First-principles data

Formula	Symmetry	Case	Theory	Remark	Result	measured
orthorhombic Si₇C	No. 25	+2.4% [010] uniaxial strain	GGA-PBEsol	-	lowest optical phonon frequency at Γ (imaginary shown as negative) 126.5 cm⁻¹	-
monoclinic lutetium titanium oxide (Lu₂Ti₂O₇)	No. 4	-	r²SCAN	-	44 component of the elastic stiffness tensor in Voigt notation 68.6 GPa; 55 component of the elastic stiffness tensor in Voigt notation 91.5 GPa; 66 component of the elastic stiffness tensor in Voigt notation 106 GPa; 15 component of the elastic stiffness tensor in Voigt notation -0.6 GPa; 25 component of the elastic stiffness tensor in Voigt notation 0.6 GPa; 35 component of the elastic stiffness tensor in Voigt notation -1.1 GPa	-
Ba4Ni21Ga11	Pmm2	-	r²SCAN	the magnetic order is undecided	net magnetic moment μ 0.05 μB per atom	-
monoclinic calcium tin selenide (Ca₄SnSe₅)	No. 12	-	r²SCAN+rVV10	-	shear modulus of elasticity 34.0 GPa; Young's modulus 84.4 GPa; ν 0.24; crystallographic density Dx 4.27 g/cc; bulk modulus under hydrostatic loading 54.0 GPa; universal anisotropy index A^U 0.73	-
triclinic C₈H₂₀N₂O₄	No. 2	-	r²SCAN+rVV10	-	C 2p PDOS per atom integrated over occupied states 2.8; mean energy of the filled carbon 2p states measured from the valence band edge -4.44 eV; H 1s PDOS per atom integrated over occupied states 0.6; mean energy of the filled hydrogen 1s states measured from the valence band edge -5.11 eV; O 2p PDOS per atom integrated over occupied states 4.8; mean energy of the filled oxygen 2p states measured from the valence band edge -2.85 eV	-
monoclinic ordered Zr₀.₅Ti₀.₅Te₂	No. 10	vanadium dopant on a Zr site, substitution level 1/4	PBEsol+SOC	-	density of states N(E) averaged over approximately EF ± 0.4 eV 0.509 states/eV per atom; total magnetic moment per cell 2.111 Bohr magnetons; largest on-site spin moment 1.670 Bohr magnetons; largest absolute orbital contribution to an atom's magnetic moment 0.014 Bohr magnetons	-
RuB2 on β-Ga2O3(100)	-	-	r²SCAN	-	interfacial energy γ 1.28 J m⁻²	-
monoclinic lithium hafnium oxide (Li₂HfO₃)	No. 15	-	r²SCAN	-	average net Bader charge per Li atom 0.90 e; average net Bader charge per Hf atom 2.65 e; average net Bader charge per O atom -1.48 e	-
rhombohedral La-Rh-Pd compound La₃Rh₈Pd	No. 166	-	r²SCAN	-	ε2 at 3 eV excluding the intraband (Drude) term 16; ε2 at 5 eV excluding the intraband (Drude) term 8.4	-
NiPtTeO6	P42nm	-	r²SCAN+U	-	absolute local spin moment on Ni including SOC 1.68 Bohr magnetons	-
Mn2(CO3)3	P1	-	r²SCAN+U	-	net magnetic moment μ 0.00 μB per atom	-
non-crystalline Si₀.₄₅C₀.₂₅N₀.₃ (2.381 g/cc)	-	-	r²SCAN+rVV10	a learned potential made the glass	dielectric constant (electronic part) 5.04; relative permittivity εr (static) 8.71	-
perovskite ScPrO₃	-	-	r²SCANh	of the electrons alone, at long wavelengths	refraction index 2.08; optical anisotropy Δn 0.0501	ScPrO3 (Pnma): refractive index = 2.2 (film, ellipsometry at 400 nm)
trigonal Y-Pd-Pt-Al compound Y₂PdPt₃Al₂	No. 156	-	r²SCAN	-	11 component of the elastic stiffness tensor in Voigt notation 204 GPa; 12 component of the elastic stiffness tensor in Voigt notation 120 GPa; 13 component of the elastic stiffness tensor in Voigt notation 89.9 GPa; 33 component of the elastic stiffness tensor in Voigt notation 175 GPa; 44 component of the elastic stiffness tensor in Voigt notation 50.7 GPa; 14 component of the elastic stiffness tensor in Voigt notation 0.1 GPa	-
tetragonal Nb-Ag compound Nb₂Ag	No. 129	-	r²SCAN+SOC	-	calculated E_gap 0.00 eV	-
hexagonal lanthanum platinum antimonide (LaPtSb)	No. 194	-	r²SCAN+SOC	-	V/N 25.5 A^3/atom	-
non-crystalline Si₀.₈Zr₀.₂O₂	-	-	r²SCAN+rVV10	a learned potential made the glass; the cells have voids; this method failed its lab check; its conductivities tend to be low	harmonic (Allen-Feldman) thermal conductivity at 100 K 0.424 W/(m·K); harmonic (Allen-Feldman) thermal conductivity at 150 K 0.563 W/(m·K); harmonic (Allen-Feldman) thermal conductivity at 200 K 0.657 W/(m·K); harmonic (Allen-Feldman) thermal conductivity at 250 K 0.725 W/(m·K); harmonic (Allen-Feldman) thermal conductivity at 400 K 0.849 W/(m·K); harmonic (Allen-Feldman) thermal conductivity at 500 K 0.896 W/(m·K)	-
cubic Pd-In compound Pd₃In	No. 221	-	r²SCAN	-	density of states N(E) averaged over approximately EF ± 0.2 eV 0.738 states/eV per atom; Drude plasma energy ħω_p averaged over directions 5.406 eV; ⟨ρλ⟩ (orientational average) 9.966 10⁻¹⁶ Ω m²	-
orthorhombic Cr-Co compound CrCo₅	No. 38	-	MACE-MPA-0 (machine-learned potential)	-	θD from the mean sound velocity 502.1 K	-
orthorhombic cesium calcium indium selenide (CsCaInSe₃)	No. 63	-	r²SCAN+rVV10	-	mean energy of the filled selenium 4p states measured from the valence band edge -1.47 eV	-
monoclinic Sb₄S₅	No. 4	-	MACE-MPA-0+D3(BJ) (machine-learned potential)	doubtful: it relaxed to a cell whose proportions differ from the given one's by over 8%	V/N 26.5 A^3/atom	-
tetragonal Ta-Mg compound Ta₃Mg	No. 123	-	PET-OMAD-S (machine-learned potential)	-	K0 115 GPa	-
monoclinic AgVS₂O₈	No. 12	-	r²SCAN+U	-	crystallographic density Dx 3.78 g/cc	-
cubic zirconium nickel antimonide (Zr₃Ni₃Sb₄)	No. 220	hole transport	r²SCAN + SOC	The undoped crystal's own electrons and holes change the coefficient by 10 μV/K or more up to 10¹⁹ per cm³ at 600 K and up to 10²⁰ at 900 K, and the second set's often at heavier doping and lower temperature too. Those values, of which some even have their sign reversed, hang on the gap, and on giving electrons and holes the same relaxation time. HSE06 gives these bands a gap of 0.55 eV	thermopower S with 1e+18 carriers/cm³ at 600 K -108 μV/K; thermopower S with 1e+19 carriers/cm³ at 600 K 448 μV/K; thermopower S with 1e+20 carriers/cm³ at 600 K 356 μV/K; thermopower S with 1e+21 carriers/cm³ at 600 K 165 μV/K	-
orthorhombic Lu₂O₅C	No. 63	-	r²SCAN	-	CBM effective mass 1.30 mₑ	-
monoclinic lithium neptunium chloride (LiNpCl₆)	No. 12	-	r²SCAN+rVV10	-	average net Bader charge per Li atom 0.92 e; average net Bader charge per Np atom 2.38 e; average net Bader charge per Cl atom -0.55 e	-
rhombohedral Pu-Mn compound PuMn₂	No. 166	-	r²SCAN	-	ratio of absorption cross-section to particle volume for a small sphere suspended in water at wavelengths of 400 to 700 nm 15 μm²/μm³; ratio of absorption cross-section to particle volume for a small sphere suspended in water at wavelengths of 700 to 1350 nm 3.7 μm²/μm³	-
zinc-blende CdS	-	I dopant on a S site (I(S)), with 12.5% iodine	HSE	-	calculated largest spacing between adjacent energy levels near the Fermi level 1.741 eV; calculated ε(lowest unoccupied) − ε(highest occupied) 0.000 eV	undoped CdS (sphalerite, F-43m): band gap = 2.42 eV (298 K)
orthorhombic Fe₃Al₂Si₄(010)/hexagonal RhTe(101̄0)	-	-	r²SCAN+rVV10	-	work of separation per unit area 2.35 J m⁻²; shortest interatomic distance across the interface 2.38 Å; contact potential difference -0.61 eV	-
IrNiCu2	C2/m	-	SCAN+rVV10	-	density of states N(E) averaged over approximately EF ± 0.2 eV 0.892 states/eV per atom; mean magnitude of the group velocity on the Fermi surface 3.016 10⁵ m/s	-
cubic CuI(110) on tetragonal InGaAs₂(100) [zincblende (110)], coincidence cell 3	-	-	HSE	this method missed its lab check	Ev(CuI) - Ev(InGaAs₂) 0.51 eV; Ec(CuI) - Ec(InGaAs₂) 2.47 eV	-
orthorhombic barium bismuth scandium sulfide (Ba₂BiScS₅)	No. 36	-	r²SCAN+rVV10	-	E above hull 98 meV/atom; cohesive energy 4.75 eV per atom; crystallographic density Dx 4.79 g/cc; formation enthalpy with spin-orbit coupling -1.765 eV per atom	-